{"compound": "ordered AlAs₀.₇₅Sb₀.₂₅", "space_group": "No. 115", "method": "DFT-r2SCAN", "ρ [g/cm³]": 3.861, "mean nearest-neighbour (NN) spacing [Å]": 2.496, "unit cell dimension a [Å]": 4.105, "lattice constant c [Å]": 11.60, "avg. NN distance at the Al site (4 neighbors) [Å]": 2.514}
{"compound": "Mg2Au9", "space_group": "C2/m", "method": "DFT-r2SCAN", "average atomic basin volume of magnesium from Bader analysis [Å³]": 5.5, "average atomic basin volume of gold from Bader analysis [Å³]": 20.0}
{"compound": "Cs₂NiF₆", "space_group": "No. 225", "method": "r²SCAN+U", "dNN(Ni–F) [Å]": 1.78, "dNN(Cs–F) [Å]": 3.18}
{"compound": "Ba₂Rh₂Ga₃", "space_group": "No. 12", "method": "DFT-r2SCAN", "formation energy from the elements [eV/atom]": -0.61}
{"compound": "GdNiAl₄", "space_group": "No. 63", "method": "DFT-r2SCAN", "stiffness matrix element C44 [GPa]": 56.0, "stiffness matrix element C55 [GPa]": 88.1, "stiffness matrix element C66 [GPa]": 73.0}
{"compound": "ScCrO₃", "space_group": "No. 161", "method": "DFT-r2SCAN", "elastic shear modulus [GPa]": 98, "E [GPa]": 253}
{"compound": "RbLuO₂", "space_group": "No. 194", "method": "an estimate of Ce³⁺'s light (r²SCAN+U ΔSCF and a learned potential's force constants)", "estimated Stokes shift of the Ce³⁺ emission [eV]": 0.26, "estimated PL linewidth of each Ce(III) doublet component at T = 300 K [meV]": 219}
{"compound": "Sr₂BiSbO₆", "space_group": "No. 148", "method": "SevenNet-0 (machine-learned potential)", "incompressibility [GPa]": 117}